First-principles data

fluorite-type AuIn$_{2}$, at 3 GPa / optB88-vdW / computed band-gap energy: 0.00 eV [experimental value: AuIn2 (Fm-3m) at ambient pressure: band gap 0 eV (a metal, no gap)]
rhombohedral YOF (R$\bar{3}$m, #166) / HSE06 / computed min. direct gap: 6.65 eV [experimental value: band gap 7.2 eV (powder)]
(010) Ba$_{3}$P$_{4}$ surface (Fdd2, #43), 18.3 Å film / r²SCAN / computed smallest valence-to-conduction band gap at the same k-point: 0.618 eV
Na$_{2}$Sr$_{3}$ (P6$_{3}$/mmc, #194) / r²SCAN / room-temperature resistivity: 18.1 μΩ·cm
BaTeO3 (P21/m) / HSE06 / computed min. direct gap: 3.88 eV / computed band-gap energy (incl. SOC): 3.84 eV [experimental value: smallest direct gap 3.8 eV (powder, diffuse reflectance), optical gap 3.8 eV (from a Tauc plot for direct transitions, at an unstated temperature, by diffuse reflectance, on a powder)]
In$_{2}$ZrBr$_{6}$ (I4/m, #87) / r2SCAN+rVV10 / volume: 31.4 Å^3/atom
LiF (Fm-3m) / PBEsol / bulk modulus B: 75 GPa [experimental value: bulk modulus 70 GPa (isothermal, extrapolated to 0 K)]
half-Heusler HfNiSi, +1.5% uniaxial strain along [001] / RPBE / softest optical mode frequency at q = 0 (negative if unstable): 228.0 cm-1
2H-SiC, -2.25% biaxial strain in the (10-10) plane / PET-OMat-S+D3(BJ) (machine-learned potential) / volume: 9.9 Å^3/atom [experimental value: unstrained SiC (P63mc): volume 10.34 Å³/atom (diffraction)]
MgCoO$_{2}$ (Fd$\bar{3}$m, #227) / r2SCAN+U / enthalpy of formation: -2.14 eV/atom
TiRhAl$_{2}$ (P3m1, #156), on the lattice of TiAgAl2 / r²SCAN (remark: doubtful) / room-temperature resistivity: 144.6 μΩ·cm
ScAlN2 (P3m1), (11-20) surface, 6.7 Å film / LDA / conduction band minimum below the vacuum level: 2.46 eV
ReO2 (Pbcn) / r²SCAN / site magnetic moment (max.): 0.33 μB / J$_{s}$: 0.00 T / magnetic energy difference ΔE = E$_{other}$ − E$_{FM}$ (lowest-energy other order): -25.3 meV per magnetic atom
Na$_{3}$LuH$_{2}$Si$_{2}$O$_{8}$ (P$\bar{1}$, #2) / a learned potential, quasi-harmonic to first order, on a structure that the potential relaxed and DFT didn't / orientationally averaged coefficient of linear thermal expansion α at room temperature from a machine-learned interatomic potential: 11.4 ppm/K / mean α$_{L}$ (ML potential, 300–1000 K): 13.2 ppm/K / mean Grüneisen constant at room temperature using a machine-learned force field: 1.06 / (∂P/∂T)_V at room temperature from a machine-learned interatomic potential: 2.55 MPa/K
Nb$_{4}$S$_{5}$Se$_{3}$ (P3m1, #156) / r2SCAN+D3(BJ) / a: 3.376 Å / length of lattice vector c: 24.90 Å / crystal density: 5.194 g/cc / mean nearest-neighbor separation: 2.512 Å / distance from niobium to the closest atom in its first coordination shell: 2.463 Å / maximum distance from Nb to its first-shell neighbors: 2.597 Å
AuOCl (R$\bar{3}$, #148) / r2SCAN+rVV10 / crystal density: 7.24 g/cc / energy relative to competing phases: -23 meV atom⁻¹ / cohesive energy of the solid: 2.98 eV/atom